Q: What does r2SCAN+rVV10 with independent particles and r2SCAN+rVV10's gap give for orthorhombic InS?
A: The ion-clamped dielectric constant within the independent-particle approximation (IPA) is 8.79 and the spread in the absorption edge across light polarizations is 0.36 eV.

Q: What does r²SCAN give for the thallium cobalt sulfide TlCoS2 [R-3m]?
A: The mean atomic volume is 18.7 A^3/atom.

Measurements on bulk Al2Cu (Al2Cu type, I4/mcm) find a band gap of 0 eV (a metal, no gap).
Task: estimate the GGA-PBEsol result for the (001) intermetallic Al2Cu surface [P2/m] (19.7 Å thick film).
Answer: calculated energy band gap 0.00 eV

As measured, SrMnO3 (4H hexagonal perovskite, P63/mmc) has a band gap of 2.5 eV (film, UV-Vis transmission).
Q: What does PBEsol+DMFT at 600 K, paramagnetic give for SrMnO3 [Pm-3m] (double counting: following, kelvin: 600)?
A: The calculated energy gap of the paramagnetic state from dynamical mean-field theory is 1.4 eV, the largest PM-state long-lived site magnetic moment along one axis calculated with DMFT is 2.9 μB and the largest instantaneous local magnetic moment along one axis from DMFT is 3.12 μB.

Task: estimate the GGA-PBEsol result for Ge15P [Fmm2] (intermediate pair).
Answer: mean density of states in a window of roughly ±0.4 eV centred on EF 0.209 states/eV per atom

Task: estimate the r2SCAN+U result for the nickel iron oxide NiFe5O8 [P2/m].
Answer: total magnetic moment per atom 0.14 μB/atom

Task: estimate the Boltzmann equation in PET-MAD, on a structure that the potential relaxed and DFT didn't result for YMgPS [P3m1] (temperature: 300).
Answer: directionally averaged lattice contribution to the thermal conductivity at 300 K (MLFF + BTE) 9.50 W/m·K, MLIP-BTE lattice thermal conductivity κL in the best-conducting direction at 300 K 9.77 W/m·K, smallest eigenvalue of κ_lat (ML potential, phonon BTE, T = 300 K) 8.95 W/m·K, max-to-min anisotropy ratio of the phonon thermal conductivity at 300 K from BTE calculations with a machine-learned force field 1.09, MLIP-BTE average κ_lat at 300 K with no isotope scattering 9.59 W/m·K and average phonon broadening relative to mode frequency at 300 K from the BTE with a machine-learning force field 1.1 %

Q: What does r2SCAN+rVV10 give for Cu3I2Cl [Cc]?
A: The formation energy per atom is -0.29 eV/atom.

Measurements on LiBr (Fm-3m) find a volume of 20.81 Å³/atom (diffraction).
Task: estimate the r2SCAN+D3(BJ) result for rock-salt LiBr.
Answer: mean atomic volume 19.7 A^3/atom

Q: What does PET-OMat-S (machine-learned potential) give for InGa2P2As [Imm2]?
A: The lowest Γ-point phonon frequency excluding acoustic modes (imaginary reported as negative) is 63.95 1/cm.

Task: estimate the r2SCAN+D4 result for (CHNCl2)(Cl2) [P-1].
Answer: mean atomic volume 20.5 A^3/atom

Task: estimate the PET-OMAD-S (machine-learned potential) result for intermetallic TaWMo2 [Fm-3m].
Answer: aggregate compressional wave velocity VP 5.094 km s⁻¹, polycrystalline transverse sound velocity 2.539 km s⁻¹ and elastic Debye temperature θD 337.5 K